Computed values

1. potassium metatitanate (K2TiO3) (space group Imm2, No. 44): GGA-PBEsol (remark: doubtful) m_e* 2.56 m_e
2. LuCuO3 (space group Pnma, No. 62): r²SCAN modulus of elasticity in shear 69.8 GPa, Young's modulus (Y) 182 GPa, Poisson ratio 0.30, density 8.80 g/cm^3, bulk modulus B 143 GPa, universal elastic anisotropy (A_U) 0.57
3. RbPdThS3 (space group P21/m): HSE bandgap calculated with spin–orbit coupling (SOC) 0.00 eV
4. CsTiSbO4 (space group P21/m, No. 11): r2SCAN+rVV10 hole mass 2° off [101] 1.4 m_e, hole mass 8° off [10−1] 2.1 m_e, m*_h,b 4.8 m_e
5. SrAlGeF (space group P4/nmm), at 600 K: r²SCAN median MFP of heat-carrying phonons 6.9 nm, thermal-conductivity-weighted median phonon group velocity 2.3 km/s, median τ of heat-carrying phonons 3.3 ps
6. SrPd2Ag3 (space group P6/mmm, No. 191): r²SCAN strontium 4d density of states at the Fermi energy per eV per strontium atom 0.28, palladium 4d density of states at the Fermi energy per eV per palladium atom 0.16, silver 4d density of states at the Fermi energy per eV per silver atom 0.042
7. amorphous Al2O3–HfO2–TiO2 (46 mol% Al2O3, 43.8 mol% HfO2, 10.2 mol% TiO2): r2SCAN with HSE06's shift (remark: a learned potential made the glass) computed optical band gap (Tauc) 4.46 eV, refractive index at a wavelength of 633 nm 1.870
8. NbVRu3Si2 (space group R3m, No. 160), under biaxial strain of +1% in the (0001) plane: GGA-PBEsol volume per atom 14.5 Å³ per atom
9. Ag2SnTe3 (space group Cmc21): GGA-PBEsol softest optical mode frequency at q = 0 (negative if unstable) 19.80 1/cm
10. Mg2CdZnTe4 (space group I-42m): PET-OMat-S+D3(BJ) (machine-learned potential) bulk modulus 40 GPa
11. La2CuO4 (space group Cmce): r2SCAN+U largest site-resolved magnetic moment 0.60 μ_B, net magnetization 0.00 T, magnetic energy difference ΔE = E_other − E_FM (lowest-energy other order) -181 meV per magnetic atom; vs experimental value: ordered moment = 0.6 μB (for Cu, neutron diffraction)
12. aluminum sulfide (Al2S3) (space group Pbcn, No. 60), fixed Ga2S3 cell: HSE softest optical mode frequency at q = 0 (negative if unstable) 110.4 1/cm